Si0.59375Ge0.40625/Si0.375Ge0.625 on Si(001)
functional: HSE06+SOC
conduction band discontinuity ΔEc (positive if higher in the second layer): 0.090 eV
valence band discontinuity ΔEv (positive if higher in the first layer): -0.229 eV
computed band gap Eg of the first layer: 0.831 eV
computed band gap Eg of the second layer: 0.693 eV

Ba2GdCl7(102) surface in P2_1/c, outermost layer 2 Cl, subsurface Cl, from the bulk band edges
functional: HSE06
valence band maximum below the vacuum level: 8.25 eV

RhPt3Cu12 in P4/mmm
functional: HSE06
E_form: -0.13 eV atom⁻¹

NbGe in P212121
functional: r2SCAN
plasma frequency: 1.97 eV
r.m.s. Fermi speed: 2.87 ×10⁵ m/s
interconnect figure of merit ρλ: 39.8 ×10⁻¹⁶ Ω m²
ħω_p,min: 1.88 eV
plasma frequency along the direction where it is highest: 2.02 eV
product of bulk resistivity and mean free path (ρ0λ) along the optimal axis: 35.9 ×10⁻¹⁶ Ω m²

ScZrRhPd in F-43m
functional: r2SCAN
number of electrons in occupied 4d states per Pd atom: 9.2
occupied Pd 4d band centre relative to EF: -3.96 eV

KNaCd3O4 in Cm
functional: r2SCAN
electron effective mass: 0.26 mₑ

Sr2V0.733Ir0.267O4 in I4/mmm, random alloy
functional: HSE06
remark: One of its two starts of the spins gave no result, and may have been far lower, so its energies are only upper limits
computed band gap: 0.81 eV

Na5Co2O5 in C2/c
functional: r2SCAN+U
average atomic basin volume of sodium from Bader analysis: 8.9 Å³
average atomic basin volume of cobalt from Bader analysis: 14.0 Å³
average atomic basin volume of oxygen from Bader analysis: 18.3 Å³

PtPd2Tl in P4/mmm, -0.8% isotropic strain within the (001) plane
functional: r2SCAN
V/N: 16.6 Å3/atom

In3CrO6 in P21/c
functional: HSE06
computed band gap: 2.46 eV

C14H10F3NO in P-1
functional: r2SCAN+rVV10
electron effective mass for density of states calculations: 8.2 mₑ
effective density of states in the conduction band at 300 K: 5.9e+20 per cm³
gap to the next-higher conduction band: 0.00 eV
effective mass of a hole (m*h): 15 mₑ
mh* (DOS): 10 mₑ
valence-band effective DOS at 300 K: 8.1e+20 per cm³

BaCo2V2O8 in I4_1/acd, calculated at 600 K
functional: r2SCAN+U
lattice thermal conductivity along the a axis within a single 100 nm grain: 1.3 W m-1 K-1
intragrain lattice thermal conductivity along b for a grain size of 100 nm: 1.3 W m-1 K-1
lattice thermal conductivity along the c axis within a single 100 nm grain: 1.9 W m-1 K-1

NaLi2ErO3(32-1) surface in P2_1/c
functional: r2SCAN
surface energy σ: 0.93 J m-2

Cs3RbHg2Cl8 in P-3m1
functional: r2SCAN+rVV10
formation energy relative to the convex hull: 76 meV per atom
cohesive energy (E_coh): 2.74 eV atom⁻¹
crystal density: 3.84 g/cm^3
ΔHf (incl. SOC): -1.662 eV atom⁻¹

Sr2MoO4(001) surface in Pbca, outermost layer a half layer of O, subsurface O, Sr2Mo, O, 2 O and O
functional: r2SCAN+U
surface energy σ: 1.06 J m-2

ScBC in P6_3/mmc
functional: r2SCAN
CIE 1976 lightness: 78
a*: 1
color parameter b*: 1
C*ab: 1

Rb2SnCl4I2 in I4/mmm
functional: PBEsol+D3(BJ)
E_form: -1.54 eV atom⁻¹

Co3NiCu2(11-20) surface in P-6m2, t_film = 4.9 Å
functional: r2SCAN
mean nearest-neighbour distance: 2.379 angstrom
height difference between the highest and lowest nuclei in the film: 3.635 angstrom
shortest interatomic distance: 2.356 angstrom

ordered Hf0.5Zr0.5O2 in Pc, Al_{Hf}–Si_{Hf} center, ordered arrangement of the alloy atoms
functional: HSE06
remark: some electrons of Al_Hf–Si_Hf(-3) may be the host's own; some electrons of Si_Hf(-2) may be the host's own
association energy for Al_{Hf} (q = -1) + Si_{Hf} (q = -2) -> (Al_{Hf}–Si_{Hf}) (q = -3) (positive = bound): 0.53 eV

non-crystalline Al0.6La0.33Mg0.07O1.047N0.278
functional: r2SCAN+rVV10
remark: a learned potential made the glass
amorphous limit of thermal conductivity (Cahill–Pohl) at 300 K: 1.0 W m-1 K-1
high-temperature minimum thermal conductivity (Cahill model): 1.2 W m-1 K-1
compressional wave velocity: 5.94 km/s
vT: 3.11 km/s

K2AgF5 in C2/c
functional: r2SCAN
Ag–F nearest-neighbor distance: 2.06 angstrom
K–F nearest-neighbor distance: 2.62 angstrom

TiS2 in P6_3/mmc
functional: r2SCAN+rVV10
bulk modulus: 24 GPa
observed: TiS2 (P-3m1): bulk modulus = 45.9 GPa (by x-ray diffraction under pressure)

HgCd4Se5 in R3m, (01-120) surface, ending in HgCd4Se5 over HgCd4Se5
functional: r2SCAN+rVV10
γ_avg: 0.44 J m-2
mean tensile surface stress averaged over in-plane directions: 0.3 N/m

RbLiCoCl4 in P2_1/m
functional: r2SCAN+U+rVV10
Rb-site Vzz: -1.37 ×10²¹ V/m²
rubidium electric field gradient (EFG) asymmetry parameter: 0.75
abs(CQ) for Rb: 4.41 MHz
frequency of the uppermost Rb NQR line: 2.40 MHz
Li-site Vzz: 0.016 ×10²¹ V/m²
lithium electric field gradient (EFG) asymmetry parameter: 0.86

Ba2Si5N8 in Pmn2_1
functional: r2SCAN
bulk-to-shear modulus ratio: 1.60
longitudinal wave velocity: 8.30 km/s
vt: 4.85 km/s
Debye velocity: 5.38 km/s
TD: 688 K
minimum lattice thermal conductivity κ_min: 1.8 W m-1 K-1

Na4PaNp3N8 in R-3m
functional: r2SCAN
magnetic moment per atom: 0.38 μB/atom

Na3HoSi2O7 in P6_3/m
functional: r2SCAN
average atomic basin volume of sodium from Bader analysis: 9.2 Å³
average atomic basin volume of holmium from Bader analysis: 13.3 Å³
average atomic basin volume of silicon from Bader analysis: 2.8 Å³
average atomic basin volume of oxygen from Bader analysis: 17.9 Å³

ScAuGe in P63mc
functional: r2SCAN
vibrational free energy F_vib at T = 50 K: 27 meV per atom
vibrational free energy F_vib at T = 100 K: 22 meV per atom
vibrational free energy F_vib at T = 200 K: 0.0 meV per atom
vibrational free energy F_vib at T = 298 K: -33 meV per atom
vibrational free energy F_vib at T = 600 K: -178 meV per atom
vibrational free energy F_vib at T = 1000 K: -431 meV per atom

LiInP2O7 in P2_1, calculated at 600 K
functional: r2SCAN
lattice thermal conductivity κL: 1.6 W m-1 K-1
kL (no isotope scattering): 1.6 W m-1 K-1
polycrystalline lattice thermal conductivity (100 nm grain size): 1.4 W m-1 K-1
thermal diffusivity α (lattice only): 0.56 mm²/s
constant-volume heat capacity: 2.82 MJ/(m³ K)
heat-capacity-weighted anharmonic linewidth-to-frequency ratio in percent: 6.3

Th3Ga2 in P4/mbm
functional: r2SCAN
E_form: -0.46 eV atom⁻¹

NaPd3O4 in Pm-3n
functional: r2SCAN
computed band gap: 0.00 eV

C44H26 in P-1
functional: r2SCAN+rVV10
stiffness coefficient c24: 12.6 GPa
stiffness coefficient c25: 1.4 GPa
stiffness coefficient c26: 1.3 GPa
stiffness coefficient c34: 1.1 GPa
stiffness coefficient c35: 1.4 GPa
stiffness coefficient c36: -0.3 GPa